First-principles data

Experimentally, ZrSe2 (P-3m1) has a smallest direct gap of 1.61 eV. r²SCAN predicts that ZrSe2 in P21/m has a calculated smallest direct gap of 1.236 eV.
r²SCAN gives CuCd2GaTe4 in Pmn21 a calculated smallest direct gap of 0.816 eV.
optB88-vdW gives InTl₂RbBr₄ in P2/m, no. 10 a calculated smallest direct gap of 2.029 eV.
HSE06 gives BeZn4SeTe4 in Imm2 (-0.75% biaxial strain in the (001) plane) a calculated smallest direct gap of 2.347 eV.